[PBEsol+DMFT] tetragonal Ba₂RuSe₆Sr (space group I4/m, #87): Sommerfeld coefficient γ = 13.95 mJ/(mol K²)
[r2SCAN meta-GGA] cubic BaPd₄Sn₁₂ (space group Im3̄, #204): E_above_hull = 30 meV/atom, energy of cohesion = 3.73 eV/atom, density of states at the Fermi energy = 0.42 per eV per atom, unrenormalized Sommerfeld coefficient γ_0 = 16.8 mJ/(mol K²), crystal density = 7.67 g/cc, formation energy with SOC = -0.346 eV/atom
[PBEsol+DMFT] tetragonal CaNi₄Si₆ (space group I4̄2m, #121): Sommerfeld coefficient γ = 10.20 mJ/(mol K²)
[PBEsol+DMFT] tetragonal CuO₄Pr₂ (space group I4/mmm, #139): Sommerfeld coefficient γ = 2.961 mJ/(mol K²)
[r2SCAN, harmonic] hexagonal BNb₂S (space group P6₃/mmc, #194): r2SCAN first phonon gap ω_top/ω_bottom (no gap = 1) = 1.05, r2SCAN ZPE = 59.6 meV/atom, harmonic vibrational entropy at 298 K from r2SCAN = 85.2 J/(mol K)
[r2SCAN meta-GGA] NiSb: volumetric change from elements to compound = -18.7 %, heat of formation (ΔH_form) = -49.2 kJ/mol, signed distance to the convex hull of competing phases (negative if stable) = -17.4 kJ/mol, E = 151 GPa, bulk modulus B = 124 GPa, shear modulus = 58 GPa
[r2SCAN+rVV10] Au2Bi3 (space group P63/mmc): E_above_hull = 28 meV/atom, energy of cohesion = 3.03 eV/atom, density of states at the Fermi energy = 0.37 per eV per atom, unrenormalized Sommerfeld coefficient γ_0 = 4.30 mJ/(mol K²), crystal density = 12.56 g/cc, formation energy with SOC = 0.067 eV/atom
[r2SCAN meta-GGA] tetragonal LaMg₂Pd₂ (space group I4/mmm, #139): E_above_hull = 19 meV/atom, energy of cohesion = 3.77 eV/atom, density of states at the Fermi energy = 0.45 per eV per atom, unrenormalized Sommerfeld coefficient γ_0 = 5.25 mJ/(mol K²), crystal density = 6.19 g/cc
[r2SCAN, harmonic] InGaAl2O6 (space group C2/c): r2SCAN first phonon gap ω_top/ω_bottom (no gap = 1) = 1.04, r2SCAN ZPE = 79.2 meV/atom, harmonic vibrational entropy at 298 K from r2SCAN = 163 J/(mol K)
[r2SCAN+U+rVV10] orthorhombic Br₆KO₂W₂ (space group Immm, #71): E_above_hull = 16 meV/atom, density of states at the Fermi energy = 0.15 per eV per atom, unrenormalized Sommerfeld coefficient γ_0 = 3.8 mJ/(mol K²), crystal density = 5.50 g/cc, density of states at the Fermi energy including spin-orbit interaction = 0.16 per eV per atom
[r2SCAN meta-GGA] monoclinic Co₂FePt₈ (space group C2/m, #12): E_above_hull = 34 meV/atom, energy of cohesion = 5.58 eV/atom, density of states at the Fermi energy = 0.78 per eV per atom, unrenormalized Sommerfeld coefficient γ_0 = 20.1 mJ/(mol K²), crystal density = 18.12 g/cc, formation energy with SOC = -0.150 eV/atom
[PBEsol+DMFT] TaTiCo6 (space group Pmm2): Sommerfeld coefficient γ = 65.752 mJ/(mol K²)
[r2SCAN meta-GGA] LaRh5Ge2 (space group Immm): E_above_hull = 53 meV/atom, energy of cohesion = 5.49 eV/atom, density of states at the Fermi energy = 0.62 per eV per atom, unrenormalized Sommerfeld coefficient γ_0 = 11.60 mJ/(mol K²), crystal density = 9.89 g/cc
[PBEsol+DMFT] body-centered cubic Mo, -0.75% (111) biaxial strain: Sommerfeld coefficient γ = 1.516 mJ/(mol K²) [experiment: unstrained Mo (Im-3m): Sommerfeld coefficient = 1.83 mJ/(mol K²)]
[r2SCAN meta-GGA] monoclinic F₈NaNp₂ (space group C2/m, #12): E_above_hull = 2 meV/atom, energy of cohesion = 5.45 eV/atom, density of states at the Fermi energy = 0.80 per eV per atom, unrenormalized Sommerfeld coefficient γ_0 = 20.7 mJ/(mol K²), crystal density = 7.74 g/cc, formation energy with SOC = -3.901 eV/atom
[r2SCAN meta-GGA] V4Cr3Co (space group Pmmm): E_above_hull = 46 meV/atom, energy of cohesion = 4.27 eV/atom, density of states at the Fermi energy = 0.49 per eV per atom, unrenormalized Sommerfeld coefficient γ_0 = 9.28 mJ/(mol K²), crystal density = 6.98 g/cc
[r2SCAN meta-GGA] monoclinic AsC₂Se₃Y₆ (space group C2/m, #12): E_above_hull = 15 meV/atom, energy of cohesion = 5.79 eV/atom, density of states at the Fermi energy = 0.18 per eV per atom, unrenormalized Sommerfeld coefficient γ_0 = 5.0 mJ/(mol K²), crystal density = 5.56 g/cc
[PET-MAD, harmonic, on a structure that the potential relaxed and DFT didn't] monoclinic AuInMoS₄ (space group P2, #3): ω_upper/ω_lower of the lowest phonon gap (MLIP, 1 if none) = 1.04, MLIP zero-point energy E_ZPE = 40.2 meV/atom, vibrational entropy at 298 K from a machine-learning potential = 219.1 J/(mol K)
[r2SCAN meta-GGA] orthorhombic Ag₃SeTe₂ (space group Immm, #71): E_above_hull = 63 meV/atom, energy of cohesion = 2.64 eV/atom, density of states at the Fermi energy = 0.54 per eV per atom, unrenormalized Sommerfeld coefficient γ_0 = 7.68 mJ/(mol K²), crystal density = 7.81 g/cc, formation energy with SOC = -0.031 eV/atom
[PBEsol+DMFT] LaPtNiSi (space group R3m): Sommerfeld coefficient γ = 4.500 mJ/(mol K²)
[r2SCAN meta-GGA] hcp Ru: directionally averaged linear coefficient of thermal expansion (CTE) at 300 K = 6.033 ppm/K, Gruneisen gamma at 300 K = 2.128, molar heat capacity at constant pressure and 300 K = 23.88 J/(mol K), entropy (298.15 K) = 28.01 J/(mol K) [experiment: linear thermal expansion coefficient = 6.4 10⁻⁶/K (polycrystal, 298 K, CRC Handbook value), heat capacity = 5.8 cal/(mol K) (hcp), standard entropy = 28.9 J/(mol K) (hcp, 298 K)]
[PET-OMAD-S (machine-learned potential)] VWTiRu (space group F-43m): lowest zone-center optical phonon frequency (negative if imaginary) = 187.2 cm⁻¹, directionally averaged linear coefficient of thermal expansion (CTE) at 300 K = 6.943 ppm/K, Gruneisen gamma at 300 K = 1.752, molar heat capacity at constant pressure and 300 K = 92.68 J/(mol K), entropy (298.15 K) = 113.00 J/(mol K)
[PET-MAD, by thermodynamic integration] hexagonal Mg₃NSb (space group P6₃/mmc, #194): melting temperature from a universal interatomic potential = 1737 K, melting enthalpy ΔH_m from a foundation-model potential = 111.5 kJ/mol, solid-to-liquid volume change predicted by a foundation-model potential = 19.6 %
[r2SCAN meta-GGA] tetragonal BaP₄Rh₂ (space group I4/mmm, #139): E_above_hull = 52 meV/atom, energy of cohesion = 4.66 eV/atom, density of states at the Fermi energy = 0.45 per eV per atom, unrenormalized Sommerfeld coefficient γ_0 = 7.42 mJ/(mol K²), crystal density = 5.85 g/cc
[r2SCAN meta-GGA] rhombohedral Al₅As₆In (space group R3, #146): lowest zone-center optical phonon frequency (negative if imaginary) = 66.16 cm⁻¹, directionally averaged linear coefficient of thermal expansion (CTE) at 300 K = 4.394 ppm/K, Gruneisen gamma at 300 K = 0.615, molar heat capacity at constant pressure and 300 K = 268.0 J/(mol K), entropy (298.15 K) = 341.3 J/(mol K)
[r2SCAN meta-GGA] orthorhombic Rh₅SbZr₂ (space group Pbam, #55): E_above_hull = 0.0 meV/atom, energy of cohesion = 6.03 eV/atom, density of states at the Fermi energy = 0.05 per eV per atom, unrenormalized Sommerfeld coefficient γ_0 = 0.88 mJ/(mol K²), crystal density = 10.61 g/cc, formation energy with SOC = -0.884 eV/atom
[r2SCAN meta-GGA] tetragonal GeLaORh (space group P4/nmm, #129): E_above_hull = 0.0 meV/atom, energy of cohesion = 6.10 eV/atom, density of states at the Fermi energy = 0.26 per eV per atom, unrenormalized Sommerfeld coefficient γ_0 = 2.40 mJ/(mol K²), crystal density = 7.41 g/cc
[PBEsol+DMFT] monoclinic Al₄Co₂Pt (space group C2/m, #12): Sommerfeld coefficient γ = 7.658 mJ/(mol K²)
[r2SCAN meta-GGA] a-W₀.₆₃Mo₀.₃₇ (remark: a learned potential made the glass; some cells are partly ordered): DOS at E_F = 0.74 per eV per atom, unrenormalized Sommerfeld coefficient γ = 2.0 ×10⁻⁴ k_B/K per atom
[r2SCAN meta-GGA] hexagonal BaSn₆Sr₂ (space group P6/mmm, #191): E_above_hull = 127 meV/atom, energy of cohesion = 3.31 eV/atom, density of states at the Fermi energy = 0.42 per eV per atom, unrenormalized Sommerfeld coefficient γ_0 = 8.82 mJ/(mol K²), crystal density = 5.54 g/cc, formation energy with SOC = -0.510 eV/atom
[r2SCAN, harmonic, at constant volume] monoclinic BaS₂ (space group C2/c, #15), element: Ba: r2SCAN harmonic phonon heat capacity at 298 K = 69.6 J/(mol K)
[r2SCAN meta-GGA] rhombohedral CuGeNiSr (space group R3m, #160): E_above_hull = 63 meV/atom, energy of cohesion = 3.91 eV/atom, density of states at the Fermi energy = 0.46 per eV per atom, unrenormalized Sommerfeld coefficient γ_0 = 4.36 mJ/(mol K²), crystal density = 5.96 g/cc